| formula | cell volume V, lab-measured |
|---|---|
| Mn2FeO4 (alloy, I41/amd, 28 atoms per cell, 10 K, time-of-flight neutron powder diffraction) | 308.7 Å³, or 11.03 Å³ per atom |
| LaCl3 (Y(OH)3 type, P63/m, Z = 2) | 212.2 Å³, or 26.53 Å³ per atom |
| NpAsS (ZrSiS type, P4/nmm, Z = 2) | 125.8 Å³, or 20.97 Å³ per atom |
| Na2UO4 (Pccn, 28 atoms per cell, diffraction) | 405.8 Å³, or 14.49 Å³ per atom |
| Co9S8 (cobalt pentlandite, Fm-3m, Z = 4, natural mineral, some Fe and Ni replacing Co) | 991.9 Å³, or 14.59 Å³ per atom |
| KCdCO3F (hexagonal KCaCO3F-type, P-6m2, Z = 1, 300 K, powder XRD) | 100.9 Å³, or 14.41 Å³ per atom |
| Sr2ZnO2Cl2 (I4/mmm, Z = 2, powder, 295 K, X-ray diffraction) | 251.8 Å³, or 17.98 Å³ per atom |
| YB2 (AlB2 type, P6/mmm, Z = 1) | 36.37 Å³, or 12.12 Å³ per atom |